## Ca2RhIrZn [Imm2]
r2SCAN results
EFG tensor eigenvalue V_zz for Ca: -3.12 ×10²¹ V/m²
Ca-site field-gradient asymmetry parameter: 0.80
magnitude of the Ca quadrupole coupling constant: 3.08 MHz
maximum calcium nuclear quadrupole resonance (NQR) frequency: 0.615 MHz
Rh-site field-gradient asymmetry parameter: 1

## orthorhombic NiMg₂O₃ [Immm, #71]
r2SCAN+U results
K_0: 180 GPa

## tetragonal Nb₅RaO₈ [P4/m, #83]
r2SCAN results
ω_p: 2.27 eV
v_F,rms: 4.35 ×10⁵ m/s
interconnect figure of merit ρλ: 42.9 ×10⁻¹⁶ Ω m²
min. plasma freq.: 2.03 eV
max. plasma freq.: 2.69 eV
figure of merit ρλ along the optimal transport axis: 36.3 ×10⁻¹⁶ Ω m²

## orthorhombic Al₄PtRu₃ [Pmmm, #47]
r2SCAN results
average Bader charge of Ru: -2.09 e
average Bader charge of Pt: -2.14 e
average Bader charge of Al: 2.10 e

## B2 CuY
r2SCAN results
root-mean-square Fermi velocity: 0.65 ×10⁶ m/s
electron–phonon coupling-weighted log-average phonon energy ħω_log: 10 meV
Allen–Dynes root-mean-square phonon frequency ω_2: 12 meV
λ⟨(ħω)²⟩: 67 meV²
phonon energy at 50% of the integrated e-ph coupling strength λ: 9.4 meV
ħω_max: 21 meV

## monoclinic Rh₂Ni₃Se₈ [C2/m, #12]
HSE06 results
calculated band-gap energy: 0.00 eV

## monoclinic ThCeBa₂S₆ [P2₁/c, #14]
r2SCAN+rVV10 results
calculated smallest valence-to-conduction band separation at the same k-point: 1.39 eV
calculated E_g (with SOC): 1.29 eV

## monoclinic InNa₃Rb₂Br₆ [C2/m, #12]
HSE06 results
calculated smallest valence-to-conduction band separation at the same k-point: 3.90 eV
calculated E_g (with SOC): 3.63 eV

## monoclinic Nd₂Br₃ [C2/m, #12]
r2SCAN+rVV10 results
remark: 4f levels left out
energy above the hull (EAH): 0.0 meV per atom
D_calc: 5.49 g/cm³

## monoclinic Ta₂GaAlCa₂O₁₀ [C2, #5]
r2SCAN results
static dielectric constant ε_0: 28.2

## triclinic C₂₄H₁₆N₈O₁₂ [P1̄, #2]
r2SCAN+rVV10 results
energy above the hull (EAH): 454 meV per atom
E_coh: 5.07 eV/atom
D_calc: 1.69 g/cm³

## tetragonal MnRbSb [P4/nmm, #129], at 300 K
r2SCAN+rVV10 results
third-order force as a percentage of the second-order force for classical thermal displacements: 24
percent 4-phonon contribution to τ⁻¹ of heat-carrying phonons: 10
percentage of κ_lat carried by phonon coherences: 2

## rhombohedral BiCO₃ [R3̄m, #166]
r2SCAN+rVV10 results
rms thermal displacement of Bi atoms parallel to c at 298 K: 0.115 angstrom
rms displacement of Bi perpendicular to c at 298 K: 0.100 angstrom
rms thermal displacement of C atoms parallel to c at 298 K: 0.128 angstrom
rms displacement of C perpendicular to c at 298 K: 0.087 angstrom
rms thermal displacement of O atoms parallel to c at 298 K: 0.164 angstrom
rms displacement of O perpendicular to c at 298 K: 0.099 angstrom

## cubic MoWNbTa [F4̄3m, #216]
r2SCAN results
Fermi-level DOS including spin-orbit effects: 0.60 per eV per atom

## monoclinic Li₃BP₂O₈ [C2/c, #15]
r2SCAN results
D_calc: 2.58 g/cm³
energy relative to the most stable decomposition products: 26 meV per atom
E_coh: 5.40 eV/atom
lab value: Li3BP2O8 (triclinic, P-1): density 2.637 g/cm³ (X-ray density)

## RbAu (110) (Pm3̄m)/Ga₂Te₅ (121) (I4/m) interface
r2SCAN+rVV10 results
interface separation energy: 0.727 J/m^2
shortest interatomic distance across the interface: 2.47 angstrom
interfacial dipole shift: -2.35 eV

## La4N3 [Pm-3m]
r2SCAN results
D_calc: 6.766 g/cm³
average nearest-neighbor distance ⟨d_NN⟩: 2.637 angstrom
lattice constant a: 5.274 angstrom
mean distance between the La site and its first-shell neighbors: 2.637 angstrom

## monoclinic Ti₄GdC₂O₄ [P2/m, #10]
r2SCAN results
K_0: 187 GPa

## CaMnOS [Cmc21], (100) surface, 3.7 Å film
r2SCAN+rVV10 results
remark: not the ground state; doubtful: the cells may differ in a second way, such as a distortion that only some of them made, so their differences needn't come from the stated change
E_vac − E_VBM: 3.97 eV

## rhombohedral Zn₂CeRbCl₈ [R3̄, #148]
r2SCAN+U results
magnetization M: 0.08 μB per atom

## MnSn4Te5 [I4]
r2SCAN+rVV10 results
electron density-of-states effective mass: 0.41 mₑ
CB effective density of states at room temperature: 6.7e+18 per cm³
energy of the next same-spin conduction band above the lowest conduction band: 0.23 eV
m_h: 0.12 mₑ
m_dh*: 0.80 mₑ
effective density of states for holes at room temperature: 1.8e+19 per cm³

## defect chalcopyrite HgGa2Se4 [I-4], +3% uniaxial strain along [001]
HSE06@PBE results
calculated band-gap energy: 1.75 eV
lab value: unstrained HgGa2Se4 (I-4): band gap 1.95 eV

## trigonal RuAlInO₆ [P3̄1c, #163], at 300 K
r2SCAN results
remark: metallic, and in good metals electrons carry most of the heat; the lattice part leaves out scattering by electrons, so may be too high
lattice thermal conductivity: 9.5 W/m-K
lattice contribution to thermal conductivity in the isotopically pure limit: 9.5 W/m-K
lattice thermal conductivity κ_L for 100 nm grains: 5.9 W/m-K
lattice component of thermal diffusivity: 3.4 mm²/s
C_V/V: 2.80 MJ/(m³ K)
anharmonic phonon linewidth as a percentage of phonon frequency (weighted by heat capacity): 1.4

## hexagonal Sn₂IrRhMg₄ [P6̄m2, #187]
r2SCAN results
ω_p: 4.90 eV
v_F,rms: 6.87 ×10⁵ m/s
interconnect figure of merit ρλ: 15.8 ×10⁻¹⁶ Ω m²
min. plasma freq.: 2.41 eV
max. plasma freq.: 5.75 eV
figure of merit ρλ along the optimal transport axis: 12.2 ×10⁻¹⁶ Ω m²

## MgO (100) (Fm3̄m)/KTbS₂ (101̄4) (R3̄m) interface
r2SCAN+rVV10 results
interface separation energy: 0.358 J/m^2
shortest interatomic distance across the interface: 2.84 angstrom
interfacial dipole shift: 0.298 eV

## monoclinic HgAu₂SiS₃Te [Cm, #8], +1.5% biaxial strain in the (001) plane
r2SCAN results
remark: without LO-TO splitting
top zone-centre optical mode: 506 cm-1

## NiIr2Se4 [Fd-3m]
r2SCAN results
Fermi-level DOS including spin-orbit effects: 0.56 per eV per atom

## monoclinic NbTaSc₂O₈ [P2, #3]
HSE06 results
photon energy at which the absorption coefficient reaches 10 μm⁻¹: 5.593 eV
optical reflectivity at a wavelength of 589 nm: 13.46 %
n at 589 nm: 2.159
extinction coefficient at 589 nm: 0.000
n at 193 nm: 2.990
extinction coefficient at 193 nm: 0.976

## TiW3(PO4)6 [P1]
r2SCAN+U results
EFG tensor eigenvalue V_zz for Ti: 0.68 ×10²¹ V/m²
Ti-site field-gradient asymmetry parameter: 0.89
magnitude of the Ti quadrupole coupling constant: 4.03 MHz
maximum titanium nuclear quadrupole resonance (NQR) frequency: 0.791 MHz

## orthorhombic MoMnTeO₆ [P2₁2₁2, #18]
r2SCAN+U+rVV10 results
energy of exfoliation: 33.9 meV/Å²
non-dispersion part of the exfoliation energy: 15.3 meV/Å²

## tetragonal Nb₅SrO₈ [P4/m, #83]
r2SCAN results
interband ε_2 at 3 eV: 6.9
interband ε_2 at 5 eV: 7.5

## orthorhombic Ti₂Ca₃O₇ [Imm2, #44]
r2SCAN results
average electron effective mass: 0.74 mₑ